Calculated properties

crystal  symmetry  system  theory  remark  calculated band gap [eV]  experiment
FeCoNi  Imm2  -  RPBE  -  0.0  -
3C-carborundum  -  -  PBE+D3  -  1.4  band gap = 2.3 eV (β (cubic, 3C))
GeS  R3m  +1.5% biaxial strain in the (0001) plane, other dimensions held  GW (G₀W₀@PBE)  doubtful: the step to a band edge, which was taken from another method's bands, may not hold here  0.2  unstrained GeS (Pnma): band gap = 1.59 eV (single crystal, room-temperature absorption)
TlBi2CuTe4  Cmc21, No. 36  -  DFT-HSE06  -  0.8  -
Li4Al3Si3O12Cl  P-43n, No. 218  -  DFT-r2SCAN  -  6.0  -
AlB2-type scandium diboride  -  -  SCAN  -  0.0  band gap = 0 eV (a metal, no gap)
CsIrSe2  P63/mmc  -  DFT-PBE  -  1.1  -
CuAu-ordered In0.5Ga0.5Sb  -  -  DFT-PBEsol  -  0.0  In0.5Ga0.5Sb (alloy, F-43m): band gap = 0.34 eV
Li2Ca5Hf10N16  R-3m, No. 166  -  r2SCAN+rVV10  -  0.0  -
ordered Si0.5Ge0.5  P-3m1, No. 164  -  DFT-HSE06  -  0.7  Si0.5Ge0.5 (alloy, amorphous): optical gap = 1.43 eV (film, hydrogenated a-Si,Ge:H, about 50 at.% Ge, magnetron sputtered, Tauc plot)
K2PbClF6  Fm-3m, No. 225  -  LAK  -  0.0  -
PbBi2Po4  R-3m, No. 166  -  DFT-HSE06  -  0.2  -
InGaSeS  Pm, No. 6  m/n superlattice, m = 3, n = 3  DFT-PBE  doubtful: the k-points may have missed a band edge, or a crossing of bands  1.0  -
As2Se2S  Cm, No. 8  -  DFT-HSE06  -  0.6  As2Se2S (amorphous): optical gap = 1.62 eV (298 K, glass; edge at 15% transmission, 0.178 cm thick (absorption about 8 cm-1), optical transmission)
MgGeO3 (magnesium metagermanate)  R-3c, No. 167  -  mBJ  -  4.5  MgGeO3 (Pbca): optical gap = 5.68 eV (polycrystal, 295 K, diffuse reflectance)
NbZrCrN3  I4mm, No. 107  -  DFT-HSE06  not the ground state  0.0  -